Calculated properties

Calculations on CuSc7S5 in Cmcm, #63 with r²SCAN yield a formation enthalpy of -1.68 eV per atom.
With r²SCAN, we obtain for Ag6Zn6Ga in P6/mmm, #191 a reflectivity (450 nm) of 75 %, a reflectivity (550 nm) of 73 %, a reflectivity (633 nm) of 78 % and a reflectivity (650 nm) of 78 %.
Calculations on LaRh6Ge3Sb in P-6m2 with r²SCAN yield a mean atomic volume of 16.5 Å3/atom.
Calculations on Pb2Be4O7 in P6_3mc, #186 (temperature: 300) with r²SCAN yield a c-axis lattice thermal conductivity at 300 K from the Boltzmann transport equation with r2SCAN of 1.95 W m⁻¹ K⁻¹.
With rVV10, we obtain for C10H4Cl4N2O2 in C2/c, #15 (external pressure of 1.5 GPa) a mean atomic volume of 12.2 Å3/atom. Experiment gives C10H4Cl4N2O2 (C2/c) at ambient pressure a volume of 13.57 Å³/atom (173 K, diffraction).
Calculations on zinc germanium dinitride (ZnGeN2) in Pmc2_1, #26 with HSE yield a smallest HSE06 direct gap between the first and second conduction bands near the band edge (up to 5 eV) of 2.04 eV.
With r²SCAN, we obtain for a dilute Cu impurity in Sc3Hf4N8 in C2/m, #12 an enthalpy of dissolution per Cu atom of 1.62 eV, a solution enthalpy ΔH_sol of Cu at the solid solubility limit of 1.62 eV, a V(cell with one Cu solute) − V(pristine cell) of 2.5 Å³ and a ΔH_sol(saturation) − ΔH_sol(elemental reference) of 0.00 eV.
With HISS+SOC, we obtain for In2AlP3 in I4/mmm, #139 a calculated bandgap of 0.00 eV.
With r²SCAN+U, we obtain for pyroxene CaMnGe2O6 (temperature: 600 K) a wavenumber below which vibrational modes carry 50% of the heat current of 69 cm⁻¹ and a wavenumber below which vibrational modes carry 90% of the heat current of 246 cm⁻¹.
With r²SCAN, we obtain for K7NaZn2O6 in P-1 a K 3p electron count per atom (filled states) of 6.0, a K 3p-band center vs. VBM (occupied states) of -13.16 eV, a Zn 3d electron count per atom (filled states) of 9.9, a Zn 3d-band center vs. VBM (occupied states) of -5.07 eV, an O 2p electron count per atom (filled states) of 5.4 and an O 2p-band center vs. VBM (occupied states) of -1.06 eV.
Calculations on Bi2WO6 in C2/m with GW (G0W0 from r²SCAN) yield a calculated minimum vertical gap between the valence and conduction bands of 3.61 eV, a quasiparticle renormalization factor Z at the VBM of 0.76, a QP weight at the CBM of 0.78, a calculated energy gap including spin-orbit interaction of 3.24 eV and a calculated lowest direct energy gap with spin–orbit effects of 3.53 eV.
With r²SCAN+SOC, we obtain for Zr4Ti4CuAg3 in I4mm, #107 a mean atomic volume of 18.7 Å3/atom.
Calculations on La2CoAg in P2_1/m, #11 with r²SCAN+rVV10 yield a mean atomic volume of 25.3 Å3/atom.
With r²SCAN+U, we obtain for MgNiNpO6 in C2/c, #15 an E_hull of 122 meV atom⁻¹, a ρ_calc of 6.74 g/cc and a formation energy per atom including spin-orbit coupling of -2.291 eV per atom.
With r²SCAN, we obtain for a (111) slab of Nb3Mo2Ru in P4/mmm, #123 a surface energy per unit area of 2.89 J m-2.
Calculations on HgZn2S3 in Cmc2_1, #36 with HSE yield a calculated minimum vertical gap between the valence and conduction bands of 2.24 eV.
Calculations on lanthanum orthoantimonate (LaSbO4) in I4_1/a, #88 with MACE-MPA-0 (machine-learned potential) yield a G_H of 25.88 GPa, a Young's modulus E in the Hill approximation of 72.27 GPa, an elastic constant C11 of 185.5 GPa, an elastic constant C12 of 113.2 GPa, an elastic constant C13 of 75.94 GPa and an elastic constant C33 of 157.7 GPa.
Calculations on B_{i}^{0} in Mg3RhAl3Si2 in P31m, #157 (54-atom supercell, referenced to the pure elements) with HSE (remark: doubtful: it includes the strain energy of another functional's geometry) yield a formation energy E_f of 0.82 eV.
Calculations on Fe2RhSi in F-43m with r²SCAN yield a free-carrier plasma energy without interband screening of 4.88 eV, an energy of the lowest plasmon mode of 9.66 eV, a Q_LSP (−ε′/ε″) at 633 nm of 0.13, a solar absorptance of an opaque sample of 44 %, a visible light transmittance of a 10 nm film of 21 % and a mean imaginary dielectric constant ε₂ due to interband transitions at wavelengths of 800 to 2500 nm of 18.
With GGA-PBEsol, we obtain for Ta7Mo in P4/mmm, #123 (-1% biaxial strain parallel to (001)) a mean atomic volume of 17.2 Å3/atom.
With DFT-LDA, we obtain for V_{La}^{0} in La2AgBi in P4/mmm, #123 (32-atom supercell, referenced to the pure elements) (remark: doubtful: it includes the strain energy of another functional's geometry) a formation energy E_f of 1.93 eV.
Calculations on Sr2YNbO6 in P21/c with r²SCAN yield a Fröhlich binding energy for holes of 616 meV and an electron Fröhlich polaron binding energy of 199 meV.
Calculations on Hf3ZrCN3 in Pm-3m, #221 with MACE-MPA-0 (machine-learned potential) yield a frequency of the lowest Γ-point optical mode (negative values denote imaginary frequencies) of 128.2 cm⁻¹.
Calculations on CuMg4Mo6N12 in P312, #149 with GGA-PBEsol yield a bulk modulus B of 231 GPa.
With r²SCAN, we obtain for V12MoAl3 in Pmmm, #47 a formation enthalpy of -0.14 eV per atom.
Calculations on interstitial Al in GaAl7O12 in R-3 with DD-RSH-CAM (remark: further charges may be stable) yield a relaxation energy E_rel (hole capture, initial charge +2) of 2.83 eV, an average phonon energy for hole capture in charge state +2 of 55 meV, a S (Huang–Rhys, lower bound) for h⁺ capture at q = +2 of 51.3, a classical NMP hole-capture barrier (initial charge state +2) of 1.80 eV and a peak photon energy emitted if hole capture by the +2 charge state is radiative of 4.52 eV.
With r²SCAN, we obtain for a (100) slab of double perovskite Ba2CaIrO6 (top layer CaIrO4, then O, from the bulk band edges) a surface electron affinity (EA) of 4.09 eV.
Calculations on pyrite-type osmium(IV) oxide with r²SCAN yield an interband ε_2 at 3 eV of 0.24 and an interband ε_2 at 5 eV of 6.5.
With GGA-PBEsol, we obtain for PbCu3InS4 in Ama2, #40 (using the BaCu3InS4 cell parameters) a strong-absorption onset (α = 10 μm⁻¹) of 1.418 eV, a reflectivity R(λ = 589 nm) of 38.17 %, a n at 589 nm of 3.570, a k (589 nm) of 1.487, a n at 193 nm of 1.608 and a k (193 nm) of 2.109.
Calculations on Rb2SeCl4IBr in I4mm, #107 (-1.2% biaxial strain parallel to (110)) with r²SCAN yield an average electronic part of the relative permittivity of 3.927 and a n_avg (long-wavelength limit, mean over directions) of 1.982.
Calculations on Ca2InAlO5 in Cmc2_1, #36 with r²SCAN yield a Fröhlich α (electrons) of 1.84, a polaronic binding energy of a conduction electron of 128 meV, an electron polaron effective mass of 0.54 m₀, a hole Fröhlich parameter α_h of 5.45, a binding energy E_pol of a hole polaron of 406 meV and an effective LO phonon energy ħω_LO of 68 meV.
Calculations on V_{Te} in Rb5LiO2Te in P4/mmm, #123 with r²SCAN+rVV10 with HSE06 band edges (remark: further charges may be stable) yield an unpaired-spin count for q = +2 of 0.00, an unpaired-spin count for q = +1 of 1 and an unpaired-spin count for q = 0 of 0.00.